Calculated properties

crystal  symmetry  theory  result  experimental value
Bi2CuPtO6  No. 14  r²SCAN+U  maximum sphere-projected spin moment 0.64 Bohr magnetons; min E(other magnetic orders) − min E(altermagnetic orders) -4.7 meV per magnetic atom  -
NiMn5O4(BO3)2  No. 26  r²SCAN+U  maximum sphere-projected spin moment 4.18 Bohr magnetons; avg. spin splitting (VBM − 1 eV to VBM) 0.002 eV; avg. spin splitting (CBM to CBM + 1 eV) 0.00 eV  -
CoRu7  No. 187  r2SCAN  maximum sphere-projected spin moment 1.44 Bohr magnetons  -
C20H18N4O15P2V4  No. 2  r²SCAN+rVV10  maximum sphere-projected spin moment 0.64 Bohr magnetons  -
CsUWO6  No. 74  r²SCAN+U  maximum sphere-projected spin moment 0.90 Bohr magnetons; min E(other magnetic orders) − min E(altermagnetic orders) -0.6 meV per magnetic atom  -
CsBaUSe4  No. 63  r²SCAN+rVV10  maximum sphere-projected spin moment 1.29 Bohr magnetons  -
Ti2NiPt  P4/mmm  r2SCAN  maximum sphere-projected spin moment 0.53 Bohr magnetons  -
full-Heusler ScCo2Sn  -  r2SCAN  maximum sphere-projected spin moment 1.31 Bohr magnetons  ordered moment 0.55 μB (for Co, magnetization at 5 K)